r2SCAN+rVV10 with HSE06 band edges predicts that a ScTaO$_{4}$(11$\bar{1}$)/BiO$_{2}$(11$\bar{1}$) heterostructure has a valence band offset E$_{v}$(ScTaO$_{4}$) − E$_{v}$(BiO$_{2}$) of -0.62 eV and a conduction band offset E$_{c}$(ScTaO$_{4}$) − E$_{c}$(BiO$_{2}$) of 2.86 eV.

r²SCAN predicts that NdAu2In [Fm-3m] has a bulk elastic modulus of 93 GPa.

r²SCAN gives Li$_{6}$AgF$_{12}$ [R$\bar{3}$] a volume of 10 Å3/atom.

r²SCAN gives Ti$_{3}$RuZn$_{2}$ [P4/mmm] (uniaxially strained by +3% along [001]) a mean density of states in a window of roughly ±0.2 eV centred on E$_{F}$ of 0.446 states/eV per atom, an energy difference ΔE with respect to the unstrained lattice of 3.878 meV atom⁻¹ and a uniaxial stress (tension positive) of 2.790 GPa.

SCAN+rVV10 gives Zr$_{6}$AuSn$_{2}$ [P31m] a mean density of states in a window of roughly ±0.4 eV centred on E$_{F}$ of 0.941 states/eV per atom.

HSE predicts that Hf$_{4}$Ru [I4/m] (under 6 GPa) has a mean density of states in a window of roughly ±0.2 eV centred on E$_{F}$ of 0.839 states/eV per atom.

r²SCAN predicts that the (101) surface of Ir2GeSiP2 [Pm] (remark: may be polar) has a specific surface energy of 1.8 J m⁻².

r2SCAN+U predicts that Mn$_{2}$FeGaO$_{6}$ [P1] has a highest phonon frequency ω$_{max}$ of 665 1/cm, a highest zone-centre LO frequency of 663 1/cm, an average phonon frequency of 363 1/cm, a Debye temperature from the mean phonon frequency of 696 K, a largest gap in the vibrational density of states (VDOS) of 0 1/cm and a zero-point energy of 67.5 meV atom⁻¹.

r²SCAN predicts that C15 SrIr$_{2}$ has a logarithmic derivative of the magnetic moment with respect to volume of 2.99 and a modulus of hydrostatic compression of 160 GPa. In experiments on it, the bulk modulus is 148.7 GPa (cubic Laves phase C15 (MgCu2 type)).

r2SCAN with HSE06 band edges gives an O$_{\mathrm{N}}$ center in LiN$_{3}$ [C2/m] (Wyckoff position 4i (0.38, 0, 0.26), chemical potentials set by the decomposition products) a defect formation energy ΔH$_{D}$,q (q = +1, E$_{F}$ = E$_{V}$) of 1.89 eV, a defect formation energy ΔH$_{D}$,q (q = 0, E$_{F}$ = E$_{V}$) of 3.67 eV, a defect formation energy ΔH$_{D}$,q (q = -1, E$_{F}$ = E$_{V}$) of 5.97 eV, a defect formation energy ΔH$_{D}$,q (q = -2, E$_{F}$ = E$_{V}$) of 10.60 eV and a defect formation energy ΔH$_{D}$,q (q = -3, E$_{F}$ = E$_{V}$) of 15.99 eV.

r²SCAN gives HfZrCoRh [F-43m] (remark: metallic, and in good metals electrons carry most of the heat) a B/G of 2.57, a longitudinal sound velocity of 4.80 km s⁻¹, a v$_{t}$ of 2.43 km s⁻¹, an average elastic wave velocity v$_{m}$ of 2.72 km s⁻¹, a θ$_{Debye}$ of 315 K and a minimum lattice thermal conductivity of 0.81 W/(m K).

r2SCAN+rVV10 shifted to the HSE06 gap predicts that SbNSe [P2$_{1}$/c] has a refractive index at 589 nm for light polarized along a of 2.32, a RI at 589 nm (along b) of 3.14 and an index of refraction at 589 nm for light polarized perpendicular to the ab-plane of 3.26.

r²SCAN predicts that Ag$_{2}$GaAl$_{2}$ [R$\bar{3}$m] has a spectral width of the hyperbolic regime of 0.00 eV and a mean imaginary dielectric constant ε₂ due to interband transitions at wavelengths of 800 to 2500 nm of 76.

r²SCAN gives Ta3Pt [Pm-3n] a maximum zone-centre vibrational frequency of the computational cell of 247.7 1/cm, a Poisson's ratio (Voigt–Reuss–Hill average) of 0.301, a polycrystalline P-wave velocity of 4.660 km s⁻¹, a v$_{t}$ (polycrystal) of 2.485 km s⁻¹ and a Debye temperature Θ$_{D}$ from the average sound velocity of 320.1 K.

r²SCAN predicts that Ca$_{5}$Ag$_{4}$Ge [P4/mmm] has an electron occupation of the 4d subshell per silver atom of 9.9, a centre of gravity of the occupied Ag 4d states with respect to the Fermi energy of -5.04 eV, an electron occupation of the 4s subshell per germanium atom of 1.8, a centre of gravity of the occupied Ge 4s states with respect to the Fermi energy of -8.07 eV, an electron occupation of the 4p subshell per germanium atom of 3.7 and a centre of gravity of the occupied Ge 4p states with respect to the Fermi energy of -1.80 eV.

r2SCAN with the coupling to phonons gives BaRh2Ga3 [Cmcm] an electronic heat capacity coefficient calculated with r2SCAN, after any correction for spin-orbit interaction of 7.86 mJ/(mol K²).